compound  symmetry  system  functional  result  experimental value
RhAl3  Cmcm  -  PET-OMAD-S (machine-learned potential)  frequency of the lowest Γ-point optical mode (negative values denote imaginary frequencies) 125.0 1/cm; directionally averaged linear coefficient of thermal expansion (CTE) at 300 K 12.16 ppm/°C; thermodynamic Grüneisen parameter γth at 300 K 1.817; Cp(300 K) 91.32 J/(mol K); entropy at 298.15 K 106.52 J/(mol K)  -
TiMo2  Fmmm  -  PET-OMAD-S (machine-learned potential)  frequency of the lowest Γ-point optical mode (negative values denote imaginary frequencies) 152.2 1/cm; directionally averaged linear coefficient of thermal expansion (CTE) at 300 K 6.438 ppm/°C; thermodynamic Grüneisen parameter γth at 300 K 1.501; Cp(300 K) 70.14 J/(mol K); entropy at 298.15 K 86.61 J/(mol K)  -
α-quartz silicon dioxide (SiO2)  -  at 3 GPa  DFT-r2SCAN  frequency of the lowest Γ-point optical mode (negative values denote imaginary frequencies) 143.4 1/cm; directionally averaged linear coefficient of thermal expansion (CTE) at 300 K 7.211 ppm/°C; linear thermal expansivity normal to the c-axis at 300 K 8.529 ppm/°C; CTE ∥ c at 300 K 4.575 ppm/°C; thermodynamic Grüneisen parameter γth at 300 K 0.571; Cp(300 K) 43.65 J/(mol K)  SiO2 (P3121) at ambient pressure: heat capacity = 44.4 J/(mol K) (298.15 K, evaluated compilation); SiO2 (P3221) at ambient pressure: linear thermal expansion coefficient = 13.65 10⁻⁶/K (in the basal plane, 298.15 K, fit to critically evaluated published measurements); SiO2 (quartz, P3121) at ambient pressure: linear thermal expansion coefficient = 14 10⁻⁶/K (293 to 473 K), linear thermal expansion coefficient = 7.97 10⁻⁶/K (along c, 273 to 353 K); SiO2 (α, P3121) at ambient pressure: Grüneisen parameter = 0.7 (high-temperature limit, thermal expansion data)
Co2HfSi2  I4/mmm  -  PET-OMAD-S (machine-learned potential)  frequency of the lowest Γ-point optical mode (negative values denote imaginary frequencies) 138.2 1/cm; directionally averaged linear coefficient of thermal expansion (CTE) at 300 K 8.556 ppm/°C; thermodynamic Grüneisen parameter γth at 300 K 1.785; Cp(300 K) 107.55 J/(mol K); entropy at 298.15 K 121.90 J/(mol K)  -
Pt2AgGa  P4/mmm  -  DFT-r2SCAN  frequency of the lowest Γ-point optical mode (negative values denote imaginary frequencies) 64.98 1/cm; directionally averaged linear coefficient of thermal expansion (CTE) at 300 K 12.54 ppm/°C; thermodynamic Grüneisen parameter γth at 300 K 2.549; Cp(300 K) 99.80 J/(mol K); entropy at 298.15 K 160.56 J/(mol K)  -
CaCu2Ga3  P6/mmm  -  PET-OMAD-S (machine-learned potential)  frequency of the lowest Γ-point optical mode (negative values denote imaginary frequencies) 55.14 1/cm; directionally averaged linear coefficient of thermal expansion (CTE) at 300 K 21.38 ppm/°C; linear thermal expansivity normal to the c-axis at 300 K 18.78 ppm/°C; CTE ∥ c at 300 K 26.57 ppm/°C; thermodynamic Grüneisen parameter γth at 300 K 1.952; Cp(300 K) 148.98 J/(mol K)  -
Al2SiTe  I-42d  -  DFT-r2SCAN  frequency of the lowest Γ-point optical mode (negative values denote imaginary frequencies) 81.41 1/cm; directionally averaged linear coefficient of thermal expansion (CTE) at 300 K 4.726 ppm/°C; thermodynamic Grüneisen parameter γth at 300 K 0.601; Cp(300 K) 88.08 J/(mol K); entropy at 298.15 K 113.96 J/(mol K)  -
ScInAl2N4  I-4  -  PET-OMAD-S (machine-learned potential)  frequency of the lowest Γ-point optical mode (negative values denote imaginary frequencies) 170.3 1/cm; directionally averaged linear coefficient of thermal expansion (CTE) at 300 K 3.300 ppm/°C; thermodynamic Grüneisen parameter γth at 300 K 0.698; Cp(300 K) 139.92 J/(mol K); entropy at 298.15 K 122.56 J/(mol K)  -
MgCdSeTe  I212121  -  DFT-PBEsol  frequency of the lowest Γ-point optical mode (negative values denote imaginary frequencies) 42.81 1/cm; directionally averaged linear coefficient of thermal expansion (CTE) at 300 K 3.549 ppm/°C; thermodynamic Grüneisen parameter γth at 300 K 0.357; Cp(300 K) 95.08 J/(mol K); entropy at 298.15 K 164.04 J/(mol K)  -
TiAl  P-6m2  -  DFT-PBEsol  frequency of the lowest Γ-point optical mode (negative values denote imaginary frequencies) 183.0 1/cm; directionally averaged linear coefficient of thermal expansion (CTE) at 300 K 10.28 ppm/°C; linear thermal expansivity normal to the c-axis at 300 K 14.34 ppm/°C; CTE ∥ c at 300 K 2.169 ppm/°C; thermodynamic Grüneisen parameter γth at 300 K 1.422; Cp(300 K) 47.62 J/(mol K)  TiAl (P4/mmm): linear thermal expansion coefficient = 11 10⁻⁶/K (296 to 1273 K), linear thermal expansion coefficient = 11.43 10⁻⁶/K (293 to 1343 K), heat capacity = 49.24 J/(mol K) (298 K); TiAl (γ, P4/mmm): linear thermal expansion coefficient = 11 10⁻⁶/K (polycrystal, 300 K)
zirconium(IV) sulfide (ZrS2)  C2/m  -  PET-OMAD-S (machine-learned potential)  frequency of the lowest Γ-point optical mode (negative values denote imaginary frequencies) 66.27 1/cm; directionally averaged linear coefficient of thermal expansion (CTE) at 300 K 9.620 ppm/°C; thermodynamic Grüneisen parameter γth at 300 K 0.770; Cp(300 K) 68.64 J/(mol K); entropy at 298.15 K 91.35 J/(mol K)  ZrS2 (P-3m1): linear thermal expansion coefficient = 11.7 10⁻⁶/K (300 to 1273 K), heat capacity = 68.8 J/(mol K) (298 K), standard entropy = 18.7 cal/(mol K) (298 K)
MgHg3Te4  I-42m  -  DFT-PBEsol  frequency of the lowest Γ-point optical mode (negative values denote imaginary frequencies) 22.26 1/cm; directionally averaged linear coefficient of thermal expansion (CTE) at 300 K 3.729 ppm/°C; thermodynamic Grüneisen parameter γth at 300 K 0.382; Cp(300 K) 194.24 J/(mol K); entropy at 298.15 K 399.20 J/(mol K)  -
HfPdSi  C2/m  -  DFT-r2SCAN  frequency of the lowest Γ-point optical mode (negative values denote imaginary frequencies) 109.6 1/cm; directionally averaged linear coefficient of thermal expansion (CTE) at 300 K 8.485 ppm/°C; thermodynamic Grüneisen parameter γth at 300 K 1.940; Cp(300 K) 69.96 J/(mol K); entropy at 298.15 K 94.02 J/(mol K)  -
Cr3Si-type Nb3Os  -  -  DFT-PBEsol  frequency of the lowest Γ-point optical mode (negative values denote imaginary frequencies) 127.7 1/cm; directionally averaged linear coefficient of thermal expansion (CTE) at 300 K 5.355 ppm/°C; thermodynamic Grüneisen parameter γth at 300 K 1.648; Cp(300 K) 96.60 J/(mol K); entropy at 298.15 K 128.44 J/(mol K)  -
LiAlGe  F-43m  -  DFT-PBEsol  frequency of the lowest Γ-point optical mode (negative values denote imaginary frequencies) 292.5 1/cm; directionally averaged linear coefficient of thermal expansion (CTE) at 300 K 13.73 ppm/°C; thermodynamic Grüneisen parameter γth at 300 K 1.196; Cp(300 K) 66.72 J/(mol K); entropy at 298.15 K 73.29 J/(mol K)  -
half-Heusler TiNiSi  -  -  DFT-PBEsol  frequency of the lowest Γ-point optical mode (negative values denote imaginary frequencies) 304.1 1/cm; directionally averaged linear coefficient of thermal expansion (CTE) at 300 K 7.128 ppm/°C; thermodynamic Grüneisen parameter γth at 300 K 1.429; Cp(300 K) 65.16 J/(mol K); entropy at 298.15 K 63.96 J/(mol K); Δn (ne − no) 0.000  -
indium(III) phosphate (InPO4)  I41/amd  -  PET-OMAD-S (machine-learned potential)  frequency of the lowest Γ-point optical mode (negative values denote imaginary frequencies) 94.72 1/cm; directionally averaged linear coefficient of thermal expansion (CTE) at 300 K 6.894 ppm/°C; linear thermal expansivity normal to the c-axis at 300 K 8.044 ppm/°C; CTE ∥ c at 300 K 4.596 ppm/°C; thermodynamic Grüneisen parameter γth at 300 K 1.119; Cp(300 K) 103.02 J/(mol K)  -
BAlN2  R3m  -  DFT-PBEsol  frequency of the lowest Γ-point optical mode (negative values denote imaginary frequencies) 153.2 1/cm; directionally averaged linear coefficient of thermal expansion (CTE) at 300 K 4.053 ppm/°C; linear thermal expansivity normal to the c-axis at 300 K 5.488 ppm/°C; CTE ∥ c at 300 K 1.184 ppm/°C; thermodynamic Grüneisen parameter γth at 300 K 1.180; Cp(300 K) 51.80 J/(mol K)  -
MoNi2  P6/mmm  -  PET-OMAD-S (machine-learned potential)  frequency of the lowest Γ-point optical mode (negative values denote imaginary frequencies) 115.2 1/cm; directionally averaged linear coefficient of thermal expansion (CTE) at 300 K 4.580 ppm/°C; linear thermal expansivity normal to the c-axis at 300 K 4.716 ppm/°C; CTE ∥ c at 300 K 4.307 ppm/°C; thermodynamic Grüneisen parameter γth at 300 K 1.044; Cp(300 K) 69.24 J/(mol K)  -
ZrCu2In  Fm-3m  at 8 GPa  DFT-PBEsol  frequency of the lowest Γ-point optical mode (negative values denote imaginary frequencies) 151.4 1/cm; directionally averaged linear coefficient of thermal expansion (CTE) at 300 K 9.361 ppm/°C; thermodynamic Grüneisen parameter γth at 300 K 1.802; Cp(300 K) 97.24 J/(mol K); entropy at 298.15 K 139.96 J/(mol K)  -
ZrSi2O6  P-31m  -  PET-OMAD-S (machine-learned potential)  frequency of the lowest Γ-point optical mode (negative values denote imaginary frequencies) 196.8 1/cm; directionally averaged linear coefficient of thermal expansion (CTE) at 300 K 4.189 ppm/°C; linear thermal expansivity normal to the c-axis at 300 K 4.321 ppm/°C; CTE ∥ c at 300 K 3.926 ppm/°C; thermodynamic Grüneisen parameter γth at 300 K 1.086; Cp(300 K) 146.07 J/(mol K)  -
K2YRuO6  Fm-3m  -  PET-OMAD-S (machine-learned potential)  frequency of the lowest Γ-point optical mode (negative values denote imaginary frequencies) 92.88 1/cm; directionally averaged linear coefficient of thermal expansion (CTE) at 300 K 7.034 ppm/°C; thermodynamic Grüneisen parameter γth at 300 K 1.023; Cp(300 K) 205.2 J/(mol K); entropy at 298.15 K 232.1 J/(mol K)  -
CdAlBiS  R3m  -  DFT-PBEsol  frequency of the lowest Γ-point optical mode (negative values denote imaginary frequencies) 37.10 1/cm; directionally averaged linear coefficient of thermal expansion (CTE) at 300 K 6.968 ppm/°C; thermodynamic Grüneisen parameter γth at 300 K 0.736; Cp(300 K) 93.00 J/(mol K); entropy at 298.15 K 151.44 J/(mol K)  -
Lu2C3N6  C2/m  -  DFT-r2SCAN  frequency of the lowest Γ-point optical mode (negative values denote imaginary frequencies) 98.48 1/cm; directionally averaged linear coefficient of thermal expansion (CTE) at 300 K 8.270 ppm/°C; thermodynamic Grüneisen parameter γth at 300 K 1.166; Cp(300 K) 179.9 J/(mol K); entropy at 298.15 K 189.8 J/(mol K)  -